First-principles data

Within r2SCAN, Al₃InPt₄Sr₂ (P4̄m2) is found to have a reflectance at a wavelength of 450 nm of 59 %, a reflectance at a wavelength of 550 nm of 67 %, a reflectance at a wavelength of 633 nm of 70 % and a reflectance at a wavelength of 650 nm of 70 %.
Within r2SCAN, Ga₂LaNi₄Sc (P6̄m2) is found to have a shear elastic modulus of 36.0 GPa, a tensile modulus of 96.6 GPa, a Poisson's ratio σ of 0.34, a ρ of 7.17 g/cc, a hydrostatic bulk modulus of 99.6 GPa and a universal elastic anisotropy index of 0.89.
Within r2SCAN, the (100) surface of Au₂InTm₂ (P4/mbm) (In termination above Au) is found to have a WF of 4.3 eV.
As measured, unstrained SO3 (P21/c) has a volume of 13.78 Å³/atom (diffraction). Within r2SCAN+rVV10, sulphur trioxide (P2₁/c) (biaxially strained by +2.25% in the (001) plane) is found to have an atomic volume of 13 Å³/atom.
strontium nitride bromide (R3̄m) was studied in HSE06, where its theoretical electronic band gap equals 2.9 eV.
Within r2SCAN with spin–orbit coupling, AsAu₂Cs (Cmcm) is found to have a spin splitting of the valence band of 0.00 meV, a linear spin-splitting coefficient for holes of 0.00 eV Å, an energy separation of the spin-split conduction bands of 0.00 meV and a conduction-band spin-splitting coefficient α of 0.00 eV Å.
TlRu2O8 (C2/m) was studied in r2SCAN, where its magnetic moment on the ruthenium atom equals 0.20 μB.
Within r2SCAN shifted to the HSE06 gap, MgGaF5 (Immm) is found to have a refractive index along the a axis at 589 nm of 1.40, a refractive index along the b axis at 589 nm of 1.40 and a RI at 589 nm (along c) of 1.39.
Within r2SCAN+rVV10 with HSE06 band edges, Br on S's site in BiS2 (C2/m) (site 4i at 0.16 0 0.84, in the growth that favours it most) is found to have an E_f(q = +1, E_F = E_VBM) of -0.02 eV, an E_f(q = 0, E_F = E_VBM) of 1.62 eV and an E_f(q = -1, E_F = E_VBM) of 2.52 eV.
Lu₂Zn₁₇ (R3̄m) was studied in r2SCAN, where its absorption cross section per unit volume of a small sphere in water from 400 to 700 nm equals 8.7 μm²/μm³ and its absorption cross section per unit volume of a small sphere in water from 700 to 1350 nm equals 4.1 μm²/μm³.
Within r2SCAN, bismuth orthoborate (P2₁/c) is found to have a lattice contribution to the thermal conductivity at 300 K, maximized over direction (Boltzmann equation, r2SCAN functional) of 2.44 W/m-K.
Within HSE06 with spin–orbit coupling, positive charge carriers (holes) in ClO₄PbRe (Pmn2₁) is found to have a largest ratio of power factor to scattering time at 300 K of 7.6 ×10¹⁰ W/(m K² s), a largest ratio of power factor to scattering time at 600 K of 11 ×10¹⁰ W/(m K² s) and a largest ratio of power factor to scattering time at 900 K of 14 ×10¹⁰ W/(m K² s).
Ni9InSb2 (P4/mmm) was studied in r2SCAN, where its real part of the dielectric constant at a wavelength of 633 nm equals -13 and its imaginary permittivity ε″ at 633 nm equals 20.
Ba5RhAu2 (Pbam) was studied in r2SCAN, where its total DOS at the Fermi energy calculated with SOC equals 0.74 per eV per atom.
Within r2SCAN, CPSb₂Ti₄ (P3̄m1) is found to have a lightness (L*) of 73, an a* (CIELAB colour) of 7, a CIE 1976 b* coordinate of 0.00 and a chroma in the CIE L*a*b* colour space of 7.
Experimentally, SiC (3C, F-43m) has a smallest direct gap of 6.0 eV (298 K). 24R-silicon carbide (R3m) was studied in r2SCAN, where its theoretical minimum direct energy gap equals 3.23 eV.
Within HSE06 with spin–orbit coupling, the interface of ZnCdS (56.25% Zn) with ZnSe on Zn₀.₅₆₂₅Cd₀.₄₃₇₅S(001) is found to have a CBM of ZnSe relative to Zn₀.₅₆₂₅Cd₀.₄₃₇₅S of 0.346 eV, a VBM of Zn₀.₅₆₂₅Cd₀.₄₃₇₅S relative to ZnSe of -0.683 eV, a theoretical bandgap of Zn₀.₅₆₂₅Cd₀.₄₃₇₅S of 2.666 eV and a theoretical bandgap of ZnSe of 2.329 eV.
Within r2SCAN+rVV10 with HSE06 band edges, N_Se in In₂Se₃TeZn (P1) (Wyckoff position 1a (0.39, 0.92, 0.26)) (remark: further charges may be stable) is found to have a no-phonon line energy for electron trapping by the defect in charge state 0 of 1.05 eV, a relaxation energy E_rel (electron capture, initial charge 0) of 0.36 eV, a ⟨ħω⟩ (e⁻ capture, initial q = 0) of 23 meV, a lower limit of the Huang-Rhys parameter for electron capture at q = 0 of 15.8, a classical barrier for nonradiative electron capture in the 0 charge state of 0.32 eV and a photoluminescence peak energy for radiative recombination of a conduction-band electron with the defect in charge state 0 of 0.68 eV.
Lu6MoSb2 (P-62m) was studied in r2SCAN+rVV10, where its ⟨q_Bader⟩(Lu) equals 1.23 e, its ⟨q_Bader⟩(Mo) equals -3.34 e and its ⟨q_Bader⟩(Sb) equals -2.03 e.
CaRu2Al3 (P4/mmm) was studied in r2SCAN+rVV10, where its enthalpy of formation equals -0.5 eV/atom.
AsBePSn (I2₁2₁2₁) was studied in HSE06, where its optical permittivity ε_opt equals 10.2, its optical index n equals 3.19, its birefringence Δn equals 0.099, its below-gap reflectance equals 0.273 and its electronic dipole polarizability equals 15.1 Å³ per formula unit.
Within r2SCAN+rVV10 shifted to the HSE06 gap, Hg(BF4)Cl (C2/m) is found to have a refractive index along the b axis at 589 nm of 1.53, a refractive index at 589 nm for light polarized at 52° to a of 1.64 and a RI at 589 nm (19° from the c axis) of 1.74.
AuLaY (Amm2) was studied in r2SCAN, where its enthalpy of formation equals -0.6 eV/atom.
Within r2SCAN, Ta9B16N25 (P3) is found to have an enthalpy of formation of -1.1 eV/atom.
Within r2SCAN, the (101) surface of Ba₃Lu₂O₆ (I4/mmm) (LuO termination above O) is found to have a displacement of surface lutetium atoms away from the middle of the slab of -0.18 Å and a displacement of surface oxygen atoms away from the middle of the slab of 0.01 Å.
Within r2SCAN, yttrium fluoride (P6₃cm) is found to have an energy offset between the first and second valence bands of 0.11 eV.
Within LDA, CNRb (Pmmn) is found to have a transverse elastic wave velocity in the polycrystal of 1.391 km s⁻¹ and a Debye temperature from elastic constants of 163.1 K.
Within PBEsol, CaZrIr2 (P4/mmm) (-4.5% biaxial strain in the (001) plane) is found to have a wavenumber of the lowest-lying optical phonon at the Brillouin zone centre (negative if imaginary) of 87.44 cm^-1.
A two-dimensional (2D) nanosheet of antimony sulfide (P2₁/c) (4-layer slab) was studied in LDA, where its E_vac − E_CBM equals 4.1 eV.
GePt₄Si (P4/mmm) was studied in r2SCAN, where its product of resistivity and electron mean free path along the least favourable axis equals 17.9 ×10⁻¹⁶ Ω m².
α-cristobalite SiO2 (P41212) was studied in r2SCAN, where its d_NN(Si–O) equals 1.61 Å.
CuInUSe3 (Cmcm) was studied in r2SCAN+rVV10, where its hole effective mass along the b axis equals 0.44 m_e, its m*_h,a equals 0.53 m_e and its hole effective mass along the c axis equals 1.0 m_e.